Zn2SiO4 in I-42d by HSE06 with independent particles -> Abbe number from the HSE06 band structure 53.0, electronic dielectric constant ε∞ (HSE06, IPA) 2.90, optical absorption coefficient at 193 nm (HSE06 bands) 12.01 per μm
ZnCu in P-6m2 by AM05 -> volume per atom 12.4 A^3/atom; vs expt.: ZnCu (Pm-3m): volume 12.77 Å³/atom (diffraction)
Ti5Fe3 in P4/mmm by r2SCAN meta-GGA -> plasma frequency 3.39 eV, root-mean-square Fermi velocity 2.94 ×10⁵ m/s, ρ·λ 13.4 ×10⁻¹⁶ Ω m², minimum plasma frequency 2.30 eV, largest intraband plasma frequency 3.82 eV, resistivity–mean free path product along the best axis 10.6 ×10⁻¹⁶ Ω m²
Ba4Nb2WO12 in R-3m by r2SCAN meta-GGA -> magnetic moment 0.00 μB/atom
CaAg3Ni4O12 in Im-3 by HSE06 hybrid DFT -> theoretical electronic band gap 0.00 eV
InAlTe3 in Cc, vacancy on the Te sublattice (V_Te), site 4a at 0.39 0.43 0.65, in the growth that favours it most by r2SCAN+rVV10 with HSE06 band edges (remark: further charges may be stable) -> ΔEf(q = +2) with the Fermi energy at the VBM 1.25 eV, ΔEf(q = +1) with the Fermi energy at the VBM 1.94 eV, ΔEf(q = 0) with the Fermi energy at the VBM 1.07 eV, ΔEf(q = -1) with the Fermi energy at the VBM 2.45 eV, ΔEf(q = -2) with the Fermi energy at the VBM 4.08 eV
amorphous molybdenum-copper (77 at.% Mo and 23 at.% Cu) by r2SCAN meta-GGA (remark: a learned potential made the glass; some cells are partly ordered) -> volumetric mass density 9.73 g/cm^3
Ag2SnSiTe4 in Fmm2, free carriers (electrons) by r2SCAN + SOC (remark: The undoped crystal's own electrons and holes change the coefficient by 10 μV/K or more up to 10¹⁸ per cm³ at 600 K and up to 10¹⁹ at 900 K, and the second set's often at heavier doping and lower temperature too. Those values hang on the gap, and on giving electrons and holes the same relaxation time. r2SCAN usually makes a gap too narrow. HSE06 gives these bands a gap of 0.70 eV) -> thermopower at 600 K for a doping level of 1e+18 cm⁻³ -313 uV/K, thermopower at 600 K for a doping level of 1e+19 cm⁻³ -224 uV/K, thermopower at 600 K for a doping level of 1e+20 cm⁻³ -123 uV/K, thermopower at 600 K for a doping level of 1e+21 cm⁻³ -102 uV/K